Calculated properties

At the LDA level, cubic antiperovskite MgCNi<sub>3</sub> shows a heat of formation of -0.2 eV per atom. According to LDA, ordered Mg<sub>0.5</sub>Zn<sub>0.5</sub>Se in P3m1 has a volume of 23 A^3/atom. According to r2SCAN, Cl4 Cu1 Sc1 in Cmcm has a crystal density of 3.05 g cm⁻³ and an atomization energy per atom of 3.96 eV per atom. At the PW91 level, Sb2 Ti1 in I4/mcm (remark: doubtful) shows a N(E) within ~0.2 eV of E<sub>F</sub> of 0.264 states/eV per atom. At the r2SCAN+rVV10 level, Ag1 Au1 Cl6 Cs2 in C2/m shows a net magnetization of 0.0 μB per atom. At the the study of a defect (r2SCAN+rVV10, against HSE06's band edges) level, phosphorus on the sulfur site in Cs2 S3 Si1 in C2/m shows a defect formation energy at mid-gap under the most favorable growth conditions of 0.62 eV. According to r2SCAN+rVV10, a nanosheet of ordered In<sub>0.5</sub>Ga<sub>0.5</sub>S in P-3m1 (1L) has an energy of cleavage of 0.2 J m-2. At the HSE06 level, S1 Zn1 in F-43m (lattice parameters set to ZnSe values) shows a calculated bandgap energy of 2.7 eV. In experiments on unstrained S1 Zn1 (F-43m), the band gap is 3.7 eV (295 K, optical transmission). According to r2SCAN, B6 Cr1 W1 in R3m has a calculated bandgap energy of 0.0 eV. According to r2SCAN+rVV10, S1 Sb2 Te2 in R-3m has a calculated bandgap energy of 0.3 eV. According to r2SCAN, F8 Mo1 Nb1 in Cmmm has a heat of formation of -2.9 eV per atom. At the r2SCAN level, Mn2 Pb1 Sb1 in P-6m2 shows a highest magnetic moment on any atom of 3.89 Bohr magnetons, a saturation magnetization of 0.00 T, a modulus of the electron spin polarization P(E<sub>F</sub>) of 0.0 % and an energetic preference for ferromagnetism over the lowest-lying alternative ordering of -42 meV per magnetic atom.